Simulation summary

crystal & symmetry & case & theory & average volume per atom [Å^3/atom] & experiment \\
\hline
ordered ZnIn$_{0.5}$Ga$_{4.5}$ & I4$_{1}$/amd, No. 141 & - & DFT-r2SCAN & 18.7 & - \\
KAgAl2Br8 & P-3 & - & r2SCAN+rVV10 & 30.7 & - \\
Pt-Mn compound PtMn & P4/mmm, No. 123 & +0.75% isotropic strain within the (110) plane & optB88-vdW & 14.7 & unstrained PtMn (P4/mmm): volume = 13.79 Å³/atom (diffraction) \\
KNaCmF$_{6}$ & P$\bar{3}$, No. 147 & - & DFT-r2SCAN & 14.1 & - \\
cesium zinc lead antimonide CsZnPbSb & I4/mmm, No. 139 & - & r2SCAN+rVV10 & 35.6 & - \\
SrB$_{2}$Se$_{4}$ & I422, No. 97 & - & HSE06+D3 & 21.4 & - \\
TiSi$_{3}$O$_{8}$ & C2/m, No. 12 & - & LAK & 8.5 & - \\
L10 MnPd & P4/mmm, No. 123 & - & DFT-r2SCAN & 14.7 & volume = 14.84 Å³/atom (diffraction) \\
Zr2TiNi4As4 & Pm & - & DFT-r2SCAN & 15.5 & - \\
Li-Cu compound LiCu$_{3}$ & R$\bar{3}$m, No. 166 & - & DFT-r2SCAN & 11.5 & - \\
HfP$_{2}$S$_{6}$ & Fdd2, No. 43 & - & DFT-r2SCAN & 27.7 & - \\
Y-Zn-In compound Y$_{3}$ZnIn$_{2}$ & P4/mmm, No. 123 & - & DFT-r2SCAN & 25.1 & - \\